Calculated properties

| compound | space group | case | measured | method | calculated band gap E_g [eV] |
|---|---|---|---|---|---|
| (ScxAl1−x)2O3 (x = 0.979) | Ia-3 | chemically disordered alloy | - | HSE06 | 5.70 |
| LaNiGe | I41md | - | - | HSE06 | 0.00 |
| ordered NbSe0.75S1.25 | P3m1 | - | - | LDA | 0.00 |
| Eu3Zn2Sb3O14 | R-3m | - | - | HSE06 | 3.07 |
| Sb3SBr7 | Cm | - | - | HSE06 | 2.51 |
| cubic boron monoarsenide | F-43m | - | band gap = 1.82 eV (zincblende) | HSE06+D3 | 1.79 |
| Ba2Ir3O10 | C2/m | - | - | HSE06 | 0.67 |
| Zr3Cu2 | I4/mmm | - | - | r2SCAN | 0.00 |
| La2Rh2Zn | Immm | - | - | r2SCAN | 0.00 |
| PbVBr4 | C2/m | - | - | HSE06 | 2.98 |
| MnZrO3 | R-3 | - | - | HSE06 | 4.68 |
| Hg3SeS2 | Fdd2 | - | - | r2SCAN+rVV10 | 0.00 |
| Na2AgBi | Cmcm | - | - | r2SCAN | 0.72 |
| VPtAl2 | P4/mmm | - | - | LDA (VWN) | 0.00 |
| VSbF8 | P-1 | - | - | r2SCAN+rVV10 | 0.86 |
| In6Sn | R-3 | - | - | HSE06 | 0.00 |
| YVO3 | Imma | - | YVO3 (perovskite, Pnma): band gap = 1.7 eV (single crystal, RIXS at O K edge) | HSE06 | 2.61 |
| Ba4AgF10 | R-3m | - | - | HSE06 | 1.64 |
| BiF4 | I41/amd | - | - | HSE06 | 0.00 |
| NaAgAl2S4 | I-4 | -1% (001) biaxial strain | - | HSE06 | 3.62 |
| ordered Sr0.5Ca0.5Sb2 | P-1 | +1% (001) biaxial strain | - | r2SCAN | 0.00 |
| Ra3NpO6 | C2/m | - | - | r2SCAN | 2.29 |
| HfRhZn | Cmcm | - | - | r2SCAN | 0.00 |
| lead hafnium oxide | R-3 | - | PbHfO3 (perovskite, Pbam): band gap = 3.4 eV (optical measurement) | HSE06 | 3.94 |
| trimagnesium diarsenide | P42/nmc | - | Mg3As2 (cubic, Ia-3): band gap = 2.6 eV | HSE06 | 1.91 |
| K8CaSc6GeS16 | P2/m | - | - | r2SCANh | 1.60 |
| HgMg5S4Te2 | R3 | - | - | HISS | 2.66 |
| LiRa3IrO6 | C2/c | - | - | HSE06 | 1.58 |
| Pb2Sn2HgSe5 | Cm | - | - | LDA | 0.33 |
| Nb3Ni2 | I4/mmm | cell parameters taken from Nb3Pd2 | - | r2SCAN+rVV10 | 0.00 |
| Rb2ZrF6 | Cmcm | - | - | HSE06 | 8.16 |
| Ti2Si2O7 | C2/m | - | - | HSE06 | 3.19 |